orthorhombic LaCu2O4 (lanthanum copper oxide) (Cmmm) by r2SCAN => G 45 GPa, modulus of elasticity 120 GPa
tetragonal Zr-Ga compound Zr2Ga (I4/mcm) by r2SCANh => net magnetic moment μ 0.00 μB per atom
monoclinic V2WO8 (vanadium tungsten oxide) (Cm), nitrogen on the oxygen site, under growth conditions most conducive to the defect, on the 2a site at (0.9, 0, 0.11) by r2SCAN with HSE06 band edges => E_f(q = 0, E_F = E_VBM) 4.09 eV, E_f(q = -1, E_F = E_VBM) 5.83 eV
Cu2CoSiS4 (I-42m) by r2SCAN => c_v at 298 K 0.509 J g⁻¹ K⁻¹
alpha-copper(II) orthovanadate by r2SCAN+U, by a search for non-collinear orders => net magnetic moment (non-collinear calculation) 0.00 μB per formula unit
Mn2CuGa (P4/mmm) by PBEsol => net magnetic moment μ 1.38 μB per atom
tetragonal SrAu2F8 (strontium gold fluoride) (I-4) by r2SCAN => electron effective mass in the ab plane 12 mₑ, effective mass of electrons along the crystallographic c axis 35 mₑ
tetragonal Mn2RhSn (I-4m2) by r2SCAN => net magnetic moment μ 0.00 μB per atom [measured: saturation moment per atom 0.4925 μB (inverse tetragonal Heusler, 1.8 K, SQUID magnetometry)]
bcc Ra(111) with a pyrochlore Bi2Ir2O7(111) overlayer by r2SCAN+rVV10 => work of separation 2.71 J/m2, shortest interfacial contact distance 2.47 Å, ΔΦ (Bi2Ir2O7 relative to Ra) 3.49 eV
rhombohedral MoS2(0001)/cubic GaAs(110) heterojunction by r2SCAN+rVV10 with HSE06 band edges => valence band offset E_v(MoS2) − E_v(GaAs) -0.49 eV, conduction band offset E_c(MoS2) − E_c(GaAs) -0.39 eV
tetragonal SrCoCl4 (strontium cobalt chloride) (I41/a) by r2SCAN+U+rVV10 => energy above hull (E_hull) 24 meV per atom, crystal density 3.20 g/cc
triclinic C30H30N2O16Y2 (P-1) by r2SCAN+rVV10 => elastic constant C44 10.8 GPa, elastic constant C55 16.5 GPa, elastic constant C66 18.5 GPa, elastic constant C14 0.3 GPa, elastic constant C15 -2.6 GPa, elastic constant C16 -13.3 GPa
monoclinic CsReBr6 (cesium rhenium bromide) (C2/c) by r2SCAN+rVV10 => density of states at the Fermi level with spin-orbit coupling 0.48 per eV per atom
P42/nmc ZrO2(001) on I4/mmm Sr2TiO4(001) by r2SCAN+rVV10 with HSE06 band edges => valence band offset E_v(ZrO2) − E_v(Sr2TiO4) -1.56 eV, conduction band offset E_c(ZrO2) − E_c(Sr2TiO4) 0.59 eV
cubic Mn3IrSi (manganese iridium silicide) (P213) by r2SCAN => net magnetization 0.57 T, electron spin polarisation at ε_F -28 %
orthorhombic Ba2CaF6 (barium calcium fluoride) (Immm), yttrium on the barium site by r2SCAN with HSE06 band edges => ZPL (h⁺ capture at q = 0) 7.83 eV, reorganisation energy λ for hole capture by a centre of charge 0 2.40 eV, E_em (radiative h⁺ capture, initial charge 0) 5.43 eV, emission FWHM at 300 K for hole capture in charge state 0 0.86 eV
Ni23B6 (Fm-3m) by r2SCAN => computed bandgap energy 0.00 eV
Gd7GaNbV7O32 (Cm) by HSE06 (remark: the magnetic order is undecided) => net magnetic moment μ 0.15 μB per atom
orthorhombic lithium dihydrogen phosphite (Pna21) by r2SCAN => elastic constant C44 14.3 GPa, elastic constant C55 15.9 GPa, elastic constant C66 18.1 GPa
tetragonal Pd-Be compound Pd2Be (I4/mmm), (103) surface plane, terminated by Pd over Be by r2SCAN => out-of-plane displacement of outer palladium atoms (positive away from the slab centre) -0.04 Å
Ca3Ni2Ga3 (C2/m), (010) surface, 4.1 Å film by r2SCAN => electron work function 2.43 eV
monoclinic KCaNiCl6 (potassium calcium nickel chloride) (C2) by r2SCAN+U+rVV10 => occupation n_3p per K atom 6.0, VBM-referenced center of mass of the occupied K 3p partial DOS -11.26 eV, occupation n_3d per Ni atom 8.2, VBM-referenced center of mass of the occupied Ni 3d partial DOS -3.24 eV, occupation n_3p per Cl atom 5.6, VBM-referenced center of mass of the occupied Cl 3p partial DOS -1.37 eV
FePdSbO6 (P-31c) by HSE06 => computed direct gap E_g^dir 2.82 eV, computed fundamental gap including spin–orbit effects 2.76 eV
monoclinic ZnBeS2 (zinc beryllium sulfide) (Cm) by r2SCAN (remark: signs depend on the cell's orientation) => electronic contribution to the Pockels coefficient r11 -0.88 pm/V, electronic contribution to the Pockels coefficient r42 0.66 pm/V, electronic contribution to the Pockels coefficient r31 0.53 pm/V, electronic contribution to the Pockels coefficient r33 -0.49 pm/V, electronic contribution to the Pockels coefficient r23 0.68 pm/V, electronic contribution to the Pockels coefficient r53 0.54 pm/V